Task: estimate the PBEsol result for SrTaNO$_{2}$ (space group P4mm) (remark: doubtful).
Answer: static relative permittivity 49.8
When SrTaNO2 (alloy, I4/mcm) is measured, the static permittivity is 80 (film, capacitance).

Task: estimate the r2SCAN result for TaNi2 on α-Ga2O3(0001).
Answer: interface energy E$_{int}$ -0.34 J m⁻²

Task: estimate the PBEsol result for VH$_{4}$O$_{2}$Cl$_{2}$ (space group C2/m) (remark: not the ground state).
Answer: average distance from Cl to its 2 nearest neighbors 2.157 Å

Task: estimate the r2SCAN result for Sc$_{3}$OsC$_{4}$ (space group C2/m).
Answer: single-crystal elastic constant C44 138 GPa, single-crystal elastic constant C55 126 GPa, single-crystal elastic constant C66 145 GPa, single-crystal elastic constant C15 17.9 GPa, single-crystal elastic constant C25 4.0 GPa and single-crystal elastic constant C35 15.6 GPa

Task: estimate the r²SCAN+U+rVV10 result for Mo2O2BrCl5 (space group P21).
Answer: formation energy per atom -1.18 eV/atom

Q: What does HSE06 + spin-orbit coupling give for holes in CaO?
A: The maximum PF/τ at 300 K is 18 ×10¹⁰ W/(m K² s), the maximum PF/τ at 600 K is 52 ×10¹⁰ W/(m K² s) and the maximum PF/τ at 900 K is 89 ×10¹⁰ W/(m K² s).

Q: What does r²SCAN+rVV10 give for C$_{42}$H$_{22}$N$_{8}$O$_{2}$ (space group C2)?
A: The occupation n_2p per C atom is 2.6, the occupied C 2p band center relative to the valence band maximum is -5.63 eV, the occupation n_1s per H atom is 0.6, the occupied H 1s band center relative to the valence band maximum is -6.24 eV, the occupation n_2p per O atom is 4.6 and the occupied O 2p band center relative to the valence band maximum is -5.13 eV.

Task: estimate the PBEsol result for ordered Ba$_{0.75}$Sr$_{0.25}$PdTe (space group C2) (under biaxial strain of -0.75% in the (010) plane).
Answer: strain energy per atom 1.098 meV/atom and direction-averaged in-plane stress σ$_{ip}$ (positive for tension) -0.723 GPa

Task: estimate the r2SCAN result for Na$_{2}$Mg$_{3}$F$_{8}$ (space group C2/m).
Answer: occupation n_2p per F atom 5.8 and occupied F 2p band center relative to the valence band maximum -1.21 eV

Task: estimate the r2SCAN result for MgGa$_{9}$Al$_{2}$ (space group P4/mmm).
Answer: ħω_p (intraband, unscreened) 9.97 eV, smallest principal value of unscreened ħω_p 9.35 eV, lowest bulk plasmon energy 13.99 eV, −ε$_{1}$/ε$_{2}$ at 633 nm 3.2, solar absorptance at zero transmittance 7 % and T$_{lum}$ (film thickness 10 nm) 8 %

Task: estimate the r2SCAN result for CaAg$_{4}$Zn$_{2}$ (space group I4/mmm).
Answer: electron–phonon coupling constant λ 0.39, relative contribution of the three lowest phonon branches to λ 31 %, superconducting critical temperature T$_{c}$ 0.13 K, T$_{c}$ (anisotropic) 0.15 K, T$_{c}$^McMillan 0.16 K and Allen-Dynes superconducting critical temperature 0.16 K

Q: What does r²SCAN+rVV10 give for GdO(NO$_{3}$) (space group Aem2)?
A: The electric field gradient V$_{zz}$ at Gd is 10.1 ×10²¹ V/m², the EFG asymmetry parameter η at the Gd site is 0.16, the magnitude of the Gd quadrupole coupling constant is 309 MHz, the max. NQR freq. (Gd) is 155 MHz, the electric field gradient V$_{zz}$ at N is 1.21 ×10²¹ V/m² and the EFG asymmetry parameter η at the N site is 0.58.

Task: estimate the r²SCAN with HSE06 band edges result for a Fe-for-Zn substitution ($\mathrm{Fe_{Zn}}$) in stannite Cu$_{2}$ZnSiS$_{4}$ (space group I$\bar{4}$2m) (remark: further charges may be stable).
Answer: (+/0) level relative to the valence band maximum 0.29 eV, (+/0) level's depth below the conduction band minimum 2.25 eV, (0/−) level relative to the valence band maximum 2.04 eV and (0/−) level's depth below the conduction band minimum 0.51 eV

Q: What does r2SCAN give for SrCu$_{5}$Zn$_{7}$ (space group Imm2)?
A: The single-crystal elastic constant C44 is 14.7 GPa, the single-crystal elastic constant C55 is 2.7 GPa and the single-crystal elastic constant C66 is 7.2 GPa.

Task: estimate the r2SCAN result for LaNdCu2O2S2 (space group #99) (remark: 4f levels left out).
Answer: computed energy gap 2.10 eV

Q: What does r2SCAN give for hexagonal CaAl$_{2}$O$_{4}$?
A: The F$_{vib}$ including zero-point energy at 50 K is 82 meV/atom, the F$_{vib}$ including zero-point energy at 100 K is 81 meV/atom, the F$_{vib}$ including zero-point energy at 200 K is 73 meV/atom, the F$_{vib}$ including zero-point energy at 298 K is 60 meV/atom, the F$_{vib}$ including zero-point energy at 600 K is -15 meV/atom and the F$_{vib}$ including zero-point energy at 1000 K is -166 meV/atom.

Task: estimate the r2SCAN result for Hf$_{2}$ON$_{2}$ (space group P1).
Answer: electron DOS effective mass 0.66 m0, conduction band effective density of states N$_{c}$ at 300 K 1.3e+19 per cm³, energy distance from the lowest conduction band to the next 0.64 eV, m$_{h}$ 2.6 m0, m$_{h}$* (DOS) 4.5 m0 and effective valence band density of states (300 K) 2.4e+20 per cm³

Q: What does r²SCAN+rVV10 give for C$_{16}$H$_{18}$FN (space group C2)?
A: The formation energy per atom is -0.07 eV/atom.

Task: estimate the r²SCANh result for Mg2ZnP2 (space group P3m1).
Answer: formation energy per atom -0.66 eV/atom

Q: What does r2SCAN give for the (10-10) surface of La16Al13 (space group P-62m) (ending in Al over 2 La)?
A: The Al surface-atom displacement along the outward normal, referenced to the slab center is -0.19 Å.

Q: What does r²SCAN+rVV10 give for amorphous Si-P-K-O (cation ratio Si:P:K = 50:30:20) (remark: a learned potential made the glass)?
A: The specific heat capacity in the harmonic approximation at 500 K is 0.931 J g⁻¹ K⁻¹ and the specific heat capacity in the harmonic approximation at 600 K is 0.988 J g⁻¹ K⁻¹.

Q: What does RPBE give for Pd2ZrSn (space group Fm-3m)?
A: The lattice parameter a is 6.687 Å.
When it is measured, a = 6.561 Å (cubic MnCu2Al-type full Heusler, 300 K, powder XRD).

Q: What does r2SCAN give for Zr$_{2}$PtCu (space group P2$_{1}$/m)?
A: The absorptive part of the interband relative permittivity at 3 eV is 13 and the absorptive part of the interband relative permittivity at 5 eV is 9.0.

Task: estimate the r2SCAN result for Zn as a dilute alloying solute in YSi$_{2}$ (space group P6/mmm) (remark: it replaces Si; with a chemical potential of 0.0 eV for the replaced atom).
Answer: solution energy relative to the elemental solute -0.82 eV